K3Y3PaS8 in R-3m / r²SCAN+rVV10 / net magnetic moment μ: 0.07 Bohr magnetons per atom
Na₄Ga₂S₅ in P2₁/c, #14 / r²SCAN shifted to the HSE06 gap / direct absorption edge (α = 1 μm⁻¹): 3.77 eV / theoretical absorption threshold measured from the band-gap energy: 0.09 eV / direct absorption edge (α = 10 μm⁻¹): 4.41 eV / linear absorption coefficient (direct transitions, 589 nm): 0.00 per μm / photovoltaic efficiency limit of a 0.5 μm film from direct optical transitions: 0.4 %
YSc₆Te₈ in Fm-3m, #225 / r²SCAN+rVV10 / absorptive part of the interband relative permittivity at 3 eV: 5.4 / absorptive part of the interband relative permittivity at 5 eV: 7.1
Na2Au3TlAs2 in R-3m / r²SCAN / average net Bader charge per Na atom: 0.85 e / average net Bader charge per Au atom: -0.37 e / average net Bader charge per Tl atom: 0.41 e / average net Bader charge per As atom: -0.50 e
Li₂BaCrO₄ in I-42m, #121 / r²SCAN / c33: 122.0 GPa / c44: 23.10 GPa / largest atomic spin magnetic moment: 1.618 Bohr magnetons / VRH Poisson's ratio: 0.336 / isotropic aggregate V_P: 5.402 km s⁻¹ / shear sound speed (polycrystalline): 2.682 km s⁻¹
Dy₆Zn₂₃ in Fm-3m, #225 / r²SCAN / unscreened plasma energy of the conduction electrons: 3.28 eV / ħω of the lowest plasmon: 12.84 eV / plasmonic quality factor −ε_1/ε_2 at 633 nm: 0.14 / solar absorptivity of the opaque material: 38 % / daylight transmittance of a 10 nm film: 18 % / ⟨ε_2^inter⟩ (800–2500 nm): 44
CsCa(NO₂)₃ in R3, #146, n-type carriers / r²SCAN+SOC (remark: The electrons are so heavy that they may hop rather than move in bands, which the calculation assumes) / thermoelectric power (TEP) at 300 K with doping of 1e+18 per cubic centimetre: -756 μV K⁻¹ / thermoelectric power (TEP) at 300 K with doping of 1e+19 per cubic centimetre: -558 μV K⁻¹ / thermoelectric power (TEP) at 300 K with doping of 1e+20 per cubic centimetre: -360 μV K⁻¹ / thermoelectric power (TEP) at 300 K with doping of 1e+21 per cubic centimetre: -169 μV K⁻¹
Ta₃Be₂ in P4/mbm, #127 / PBEsol / lowest optical phonon frequency at Γ (imaginary shown as negative): 107.4 cm⁻¹
Nb₂Mn₃Te in C2, #5 / r²SCAN / net magnetic moment μ: 0.00 Bohr magnetons per atom
TiNiRhPd in Pmmm / r²SCAN / bulk modulus K: 216 GPa
Sc2Mn3Ir in C2/m / r²SCAN / stabilisation energy of non-collinear magnetic order with respect to the lowest-energy collinear order: 0.0 meV per magnetic atom / energy gain of noncollinear order at fixed geometry: 0.0 meV per magnetic atom / stabilisation energy of non-coplanar magnetic order with respect to the lowest-energy planar or collinear order: 0.0 meV per magnetic atom / stabilization energy of the most stable spin configuration found, collinear or not, relative to the trial's own configuration: 0.0 meV per magnetic atom / net magnetization per magnetic atom after relaxation of the spin directions: 0.78 Bohr magnetons / magnetization allowing for noncollinear spins: 0.28 T
Mn3SO8 in P2 / r²SCAN-L (remark: not the ground state) / D(E) averaged from about 0.4 eV below to about 0.4 eV above E_F: 0.182 states/eV per atom / spin polarization near E_F: 94.92 % / largest atomic spin magnetic moment: 3.675 Bohr magnetons
AcCoTcO₆ in P312, #149 / r²SCAN+U / conduction-band density-of-states effective mass: 14 m_e / conduction-band effective DOS at 300 K: 1.3e+21 cm⁻³ / energy offset of the next same-spin conduction band: 0.00 eV / effective hole mass: 10 m_e / m_dh*: 10 m_e / effective density of states in the valence band at 300 K: 8.4e+20 cm⁻³
Mg17PtAl11 in Cm / r²SCAN / elastic stiffness C46: 1.4 GPa
ferroelectric LiNbO₃ in R3c, #161 / r²SCAN / frequency of the highest optical mode at q = 0 neglecting LO–TO splitting: 889 cm⁻¹ / Raman efficiency of the most intense line between 120 and 400 cm⁻¹: 908.2 10⁻⁹ per cm and steradian / peak area of the strongest Raman mode in the 120–400 cm⁻¹ region normalized to the area of the entire spectrum: 17 % / differential Raman cross-section per unit volume summed over all non-LO lines between 120 and 400 cm⁻¹: 3433.7 10⁻⁹ per cm and steradian; vs experiment: LiNbO3 (R-3): highest zone-centre phonon 738 cm⁻¹ (powder, Raman scattering)
HfZr₂Pt in P4/mmm, #123 / r²SCAN / theoretical E_g (with SOC): 0.00 eV
Ba₈IrZn₂ in C2/m, #12 / r²SCAN+rVV10 / barium 5p occupation number per atom: 6.0 / centroid of the occupied Ba 5p PDOS (E_F = 0): -14.41 eV / iridium 5d occupation number per atom: 8.8 / centroid of the occupied Ir 5d PDOS (E_F = 0): -2.20 eV / zinc 3d occupation number per atom: 10 / centroid of the occupied Zn 3d PDOS (E_F = 0): -7.36 eV
K2TaNbO6 in Fm-3m / GW (G₀W₀@r²SCAN) / theoretical bandgap energy: 2.99 eV; vs experiment: KTa0.5Nb0.5O3 (alloy): band gap 3.6 eV
CdBeTe2 in I-42d, I on Te's site, in the growth that favours it most / r²SCAN+rVV10 with HSE06 band edges / defect formation energy ΔH_D,q (q = +1, E_F = E_V): -0.36 eV / defect formation energy ΔH_D,q (q = -1, E_F = E_V): 3.89 eV
X1-Er₂SiO₅, evaluated at temperature T = 600 K / r²SCAN / 50% thermal conductivity accumulation frequency at 100 nm grain size: 62 cm⁻¹ / 90% thermal conductivity accumulation frequency at 100 nm grain size: 415 cm⁻¹
Ta4ZnSi in P4/mcc / r²SCAN / Ta 5d partial density of states at the Fermi level per eV per Ta atom: 0.70 / Zn 3d partial density of states at the Fermi level per eV per Zn atom: 0.023 / Si 3p partial density of states at the Fermi level per eV per Si atom: 0.089
FeAlO(PO₄) in P2₁/c, #14, evaluated at temperature T = 600 K / r²SCAN+U / lattice thermal conductivity κ_L: 3.2 W m⁻¹ K⁻¹ / lattice thermal conductivity without isotope scattering: 3.2 W m⁻¹ K⁻¹ / phonon thermal conductivity for a grain size of 100 nm: 2.5 W m⁻¹ K⁻¹ / lattice thermal diffusivity α_L: 1.1 mm²/s / C_V per unit volume: 2.80 MJ/(m³ K) / C_v-weighted anharmonic phonon linewidth as % of frequency: 3.7
Ta₁₄NbRh in Cmmm, #65 / r²SCAN / real permittivity ε′ at 633 nm: -6.0 / imaginary part of the dielectric constant at a wavelength of 633 nm: 16
Cs₃NaCd₂F₉ in P-3m1, #164 / r²SCAN / average spin moment per Cd atom including induced moments: 0.17 Bohr magnetons